DFT results

Q: What does PBE give for KLi2S2 (I4/mmm)?
A: The calculated Eg is 0.05 eV.

Q: What does HSE06 give for LuScF6 (Fm-3m)?
A: The calculated Eg is 9.45 eV.

Q: What does r2SCANh give for defect chalcopyrite cadmium gallium telluride?
A: The calculated Eg is 2.11 eV.

Task: estimate the HSE06 result for LuAgSe2 (R-3m).
Answer: calculated Eg 2.60 eV

Q: What does r2SCAN+rVV10 give for Y(OH)S (P21/m)?
A: The calculated Eg is 2.98 eV.

Experiment gives unstrained NbN (Fm-3m) a band gap of 0 eV (a metal, no gap).
Task: estimate the LDA (VWN) result for WC-type niobium mononitride (P-6m2) (+2% biaxial strain in the (11-20) plane).
Answer: calculated Eg 0.00 eV

Task: estimate the r²SCAN result for W2MoN3 (Immm).
Answer: calculated Eg 0.00 eV

Task: estimate the HSE06 result for Cs2As2OF10 (P21/m).
Answer: calculated Eg 6.85 eV

In experiments on SrSe (Fm-3m), the band gap is 3.81 eV (NaCl structure, 2 K, indirect, X-Gamma).
Task: estimate the GW (G0W0 from PBE) result for rock-salt strontium selenide (Fm-3m).
Answer: calculated Eg 3.54 eV

In the lab, BaS (rock salt, Fm-3m) at ambient pressure shows a band gap of 3.8 eV (indirect).
Q: What does PBEsol0 give for rock-salt barium sulphide (Fm-3m) (at 1.5 GPa)?
A: The calculated Eg is 3.64 eV.

Q: What does HSE06 give for KSn4(PO4)3 (F-43c)?
A: The calculated Eg is 4.83 eV.

Task: estimate the PBE0 result for potassium tetrabromoplatinate (P4/mmm).
Answer: calculated Eg 3.55 eV

Q: What does HSE06 give for CsOsCl6 (F-43m)?
A: The calculated Eg is 2.26 eV.

Task: estimate the DD-r2SCANH with spin-orbit coupling result for Hf3GeO8 (P1).
Answer: calculated Eg 6.88 eV

Task: estimate the r2SCAN0 result for rubidium hexafluorostannate (P-3m1).
Answer: calculated Eg 9.50 eV

Experimentally, ZrNiSn (F-43m) has a band gap of 0.45 eV (half-Heusler, single crystal, optical reflectivity with Kramers-Kronig analysis).
Q: What does GW (G0W0 from PBE) give for half-Heusler ZrNiSn (F-43m) (remark: doubtful: the step to a band edge, which was taken from another method's bands, may not hold here)?
A: The calculated Eg is 1.01 eV.

Task: estimate the HSE06 result for ordered Ge0.25Si0.75 (Fmm2) (+2% uniaxial strain along [100]) (remark: doubtful: the step to a band edge, which was taken from another method's bands, may not hold here).
Answer: calculated Eg 0.58 eV

Task: estimate the PBEsol result for TaTiNb2Cu4 (P4mm).
Answer: calculated Eg 0.00 eV

Task: estimate the HSE06 result for BeGeAs2 (I-42d).
Answer: calculated Eg 1.29 eV

In experiments on SnNb2O6 (C2/c), the optical gap is 2.3 eV (powder, diffuse reflectance).
Q: What does HSE06 give for tin niobate (R3)?
A: The calculated Eg is 3.23 eV.

Task: estimate the HSE06 result for K2PdBr6 (I4/m).
Answer: calculated Eg 1.57 eV

Q: What does G0W0 with spin-orbit coupling give for Cs2P2S6 (Immm)?
A: The calculated Eg is 3.96 eV.

Task: estimate the HSE06 result for BaPbSiO3(SeO3) (P1).
Answer: calculated Eg 4.91 eV

In experiments on RbF (Fm-3m), the band gap is 10.3 eV.
Task: estimate the GW (G0W0 from PBE) result for rock-salt rubidium fluoride (Fm-3m).
Answer: calculated Eg 9.01 eV